Computed values

Crystal  Symmetry  System  measured  Functional  Remark  Result
V2O5  P-1  at 3 GPa  -  HISS  -  frequency of the highest optical mode at Γ in the computed cell 1146 cm⁻¹
scheelite lutetium orthoniobate  -  (001) plane strained biaxially by +1%  -  DFT-r2SCAN  -  lowest Γ-point phonon frequency excluding acoustic modes (imaginary reported as negative) 110.3 cm⁻¹; ⟨ε_∞⟩ 4.567; direction-averaged n(0) 2.137; n_e − n_o -0.086
Ba3CeTe7  Imm2, no. 44  -  -  r²SCAN+rVV10  -  barium 5p occupation number per atom 6.0; barium 5p band centre (filled states only, valence band top at zero) -12.94 eV; cerium 5d occupation number per atom 2.2; cerium 4f occupation number per atom 1.1; cerium 4f band centre (filled states only, valence band top at zero) -0.61 eV; tellurium 5s occupation number per atom 1.8
Ag6CdTe4  I-42m, no. 121  -  -  r²SCAN+rVV10  -  imaginary part of the dielectric constant due to interband transitions at 0.5 eV 3.9; imaginary part of the dielectric constant due to interband transitions at 0.75 eV 3.0; imaginary part of the dielectric constant due to interband transitions at 1 eV 2.8; imaginary part of the dielectric constant due to interband transitions at 1.25 eV 3.5; imaginary part of the dielectric constant due to interband transitions at 1.5 eV 5.4; imaginary part of the dielectric constant due to interband transitions at 2 eV 10
C10H32CoN6O16S2  P-1, no. 2  -  -  r²SCAN+U+rVV10  -  S quadrupolar coupling magnitude 0.776 MHz; highest NQR transition frequency for S 0.400 MHz
Rb3La3PuO8  R-3m, no. 166  -  -  DFT-r2SCAN  -  CBM effective mass 9.70 mₑ
SrBaSSe  R3m  -  -  DFT-PBEsol  -  average volume per atom 31 A^3/atom
RbPbAs  P63mc, no. 186  -  -  PBEsol0  -  calculated largest spacing between adjacent energy levels near the Fermi level 1.003 eV; calculated energy of the lowest unoccupied state relative to the highest occupied state 1.003 eV
Na(N2H4)2(BH4)  Cc, no. 9  -  -  DFT-r2SCAN  signs depend on the cell's orientation  second-order nonlinear coefficient d11 -0.16 pm/V; second-order nonlinear coefficient d12 0.14 pm/V; second-order nonlinear coefficient d13 -0.09 pm/V; second-order nonlinear coefficient d31 0.08 pm/V; second-order nonlinear coefficient d33 -0.08 pm/V; second-order nonlinear coefficient d32 -0.07 pm/V
Sr2Sn  Pnma, no. 62  -  density = 4.29 g/cm³ (NiSiTi type, X-ray diffraction)  DFT-r2SCAN  -  shear modulus G 16.1 GPa; Young's modulus of elasticity 40.3 GPa; Poisson's ratio (μ) 0.25; ρ_calc 4.25 g/cm^3; hydrostatic bulk modulus 26.1 GPa; A^U 0.36
Sc2CuAu2ZnAl2  P-4m2, no. 115  -  -  DFT-r2SCAN  metallic, and in good metals electrons carry most of the heat  Wiedemann–Franz estimate of the electron thermal conductivity in PBEsol at 300 K 36 W m-1 K-1; K/G 3.22; P-wave velocity V_P 4.49 km s⁻¹; transverse elastic wave velocity v_t 2.10 km s⁻¹; Debye-averaged speed of sound 2.37 km s⁻¹; Debye characteristic temperature 277 K; minimum lattice thermal conductivity 0.75 W m-1 K-1
Hf6CoSe2  P-62m, no. 189  +2.4% uniaxial strain parallel to [1-100]  -  r²SCAN+rVV10  -  average volume per atom 19 A^3/atom
Ag5Se2Cl  C2/m, no. 12  -  -  DFT-r2SCAN  -  average volume per atom 22 A^3/atom
Na4Cr3UO14  P-1, no. 2  -  volume = 14.53 Å³/atom (diffraction)  r²SCAN+rVV10  -  average volume per atom 14 A^3/atom
CuHgI2  P2/m, no. 10  -  -  r²SCAN+rVV10  -  Cu-site V_zz 0.42 ×10²¹ V/m²; Cu quadrupolar coupling magnitude 2.21 MHz; highest NQR transition frequency for Cu 1.12 MHz
Ag2InGaTe2Se2  C2, no. 5  -  -  r²SCAN + SOC  The undoped crystal's own electrons and holes change the coefficient by 10 μV/K or more up to 10¹⁸ per cm³ at 600 K and up to 10¹⁹ at 900 K, and the second set's often at heavier doping and lower temperature too. Those values, of which some even have their sign reversed, hang on the gap, and on giving electrons and holes the same relaxation time. r2SCAN usually makes a gap too narrow. HSE06 gives these bands a gap of 0.99 eV  Seebeck coefficient at zero doping and 300 K with 1/τ(E) ∝ DOS(E) -907 μV/K; Seebeck coefficient at zero doping and 600 K with 1/τ(E) ∝ DOS(E) -447 μV/K; Seebeck coefficient at zero doping and 900 K with 1/τ(E) ∝ DOS(E) -287 μV/K
Nb3Mo(PO4)6  R3, no. 146  -  -  r²SCAN+U  -  convex hull distance ΔE_hull 0.0 meV/atom; ρ_calc 3.22 g/cm^3
ordered MgS0.2Se0.8  R3m, no. 160  -  -  TASK  -  hole effective mass (harmonic mean over directions) 0.871 mₑ
NiAs-type MgTe  P63/mmc  -  MgTe (F-43m): band gap = 3.5 eV (quoted in the Experimental column of Table 1)  DFT-r2SCAN  -  calculated E_g^dir 2.715 eV
MnCoAs  Pnma, no. 62  (001) slab, outermost layer Mn, subsurface As  -  DFT-r2SCAN  -  Mn magnetic moment (topmost sites, within atomic spheres) 4.08 μ_B; Co magnetic moment (topmost sites, within atomic spheres) 1.15 μ_B
Y2HfAu6  C2/m, no. 12  -  -  DFT-r2SCAN  -  E_f -0.7 eV per atom
WRh2Pt6  P42/mnm, no. 136  -  -  DFT-r2SCAN  -  magnetic moment 0.0 μ_B/atom
C14H8Cl3N3O5Pb  P-1  -  -  r²SCAN+rVV10  -  average QTAIM atomic volume of Pb 22.3 Å^3; average QTAIM atomic volume of C 9.6 Å^3; average QTAIM atomic volume of O 15.8 Å^3; average QTAIM atomic volume of N 10.8 Å^3; average QTAIM atomic volume of H 6.1 Å^3; average QTAIM atomic volume of Cl 28.2 Å^3
Mn4Co5Ga  C2/m, no. 12  (510) slab  -  DFT-r2SCAN  -  r²SCAN adsorption energy E_ads of molecularly adsorbed N2 -0.99 eV